## palladium dichloride (Cmcm)
r²SCAN+rVV10 results
energy of formation: -0.67 eV/atom
observed: PdCl2 (phase not stated): formation enthalpy = -198.7 kJ/mol (298 K)

## SbSiTe3 (R-3)
vdW-DF3-opt2 results
energy of formation: -0.09 eV/atom

## BiHfZr (P4/nmm)
r²SCAN+rVV10 results
energy of formation: -0.22 eV/atom

## β-sodium azide
WC results
energy of formation: -0.14 eV/atom
observed: formation enthalpy = 21.7 kJ/mol (298.15 K)

## Hg9Se (R-3m)
r²SCAN+rVV10 results
energy of formation: -0.03 eV/atom

## F6FrRbV2 (Fm-3m)
r²SCAN+U results
energy of formation: -3.01 eV/atom

## CuCN (P63mc)
HSE06 hybrid DFT results
energy of formation: 0.49 eV/atom
observed: CuCN (phase not stated): formation enthalpy = 96.2 kJ/mol (298 K)

## CaTe3 (P4/mmm)
DFT (PBEsol) results
energy of formation: -0.78 eV/atom

## CeBeB (P-62m)
r2SCAN meta-GGA results
energy of formation: 0.07 eV/atom

## gold monoiodide (Cmme)
r2SCAN meta-GGA results
energy of formation: -0.09 eV/atom
observed: AuI (P42/ncm): formation enthalpy = 0 eV/atom (powder, 298.15 K, evaluated thermochemical table)

## zinc-blende cadmium selenide
r2SCAN meta-GGA results
remark: doubtful: it includes the strain energy of another functional's geometry
energy of formation: -0.75 eV/atom
observed: CdSe (P63mc): formation enthalpy = -144.4 kJ/mol (298 K, third-law analysis of optical vapour pressures and published emf data)

## C2NbTi (P6_3/mmc)
r2SCAN meta-GGA results
energy of formation: -0.76 eV/atom